Calculated properties

Li2NbVS4 (space group P-6m2); DFT-PBEsol; volume per atom 14.7 Å³ per atom
RuRhNi2Cu8 (space group I4/mmm); DFT-r2SCAN; volume per atom 11.8 Å³ per atom
YMgCu4 (space group F-43m, no. 216); revTPSS; volume per atom 15.1 Å³ per atom
La2RhCu (space group P2_1/m, no. 11); DFT-r2SCAN; volume per atom 24.4 Å³ per atom
Y2Ni3Si (space group P6_3/mmc, no. 194); DFT-r2SCAN; volume per atom 15.5 Å³ per atom
Rh2PdAl (space group P4/mmm, no. 123); DFT-HSE06; volume per atom 13.8 Å³ per atom
Sr3Zr2O7 (space group Ccce, no. 68); DFT-HSE06; volume per atom 14.7 Å³ per atom
InGa4As5 (space group Imm2); r2SCAN+D3(BJ)-ATM; volume per atom 23.5 Å³ per atom
Pb3C2Ge (space group Cm); r2SCAN+SOC; volume per atom 22.4 Å³ per atom
RbCaAg2Te4 (space group I4mm); DFT-r2SCAN; volume per atom 30.4 Å³ per atom
Rb2CdZrO4 (space group I-4); DFT-r2SCAN; volume per atom 20.0 Å³ per atom
Cs2MoOF5 (space group I4mm); DFT-PBEsol; volume per atom 20.8 Å³ per atom
InAl3As2P2 (space group P3m1, no. 156), ε_[11-20] = -1.5%, uniaxial; GFN1-xTB (tight binding); volume per atom 22.5 Å³ per atom
galena (PbS); DFT-r2SCAN; volume per atom 26.7 Å³ per atom [expt.: volume = 26.06 Å³/atom (250 K, diffraction)]
In3GaN4 (space group I-42m, no. 121), biaxially strained by +1% in the (001) plane; DFT-PBEsol; volume per atom 14.5 Å³ per atom
SrPuO3 (space group Pnma); DFT-r2SCAN; volume per atom 15.7 Å³ per atom
Rb2PbGeO4 (space group Pmmn, no. 59); DFT-r2SCAN; volume per atom 19.3 Å³ per atom
Bi2Mg4O9 (space group P-3c1, no. 165); r2SCAN0; volume per atom 11.2 Å³ per atom
PbMg8Si7F48 (space group R-3, no. 148); DFT-r2SCAN; volume per atom 11.9 Å³ per atom
WIr2Co (space group Ama2, no. 40); DFT-r2SCAN; volume per atom 13.5 Å³ per atom
Hf4NiCuSb2 (space group Pm, no. 6); DFT-r2SCAN; volume per atom 19.4 Å³ per atom
CdInBiTe (space group R3m); DFT-r2SCAN; volume per atom 37.0 Å³ per atom
ScHfIrAu (space group P4mm, no. 99); DFT-r2SCAN; volume per atom 18.2 Å³ per atom
TiSn3S6Se2 (space group C2, no. 5), biaxially strained by +1.6% in the (100) plane; PET-OMat-S (machine-learned potential); volume per atom 24.7 Å³ per atom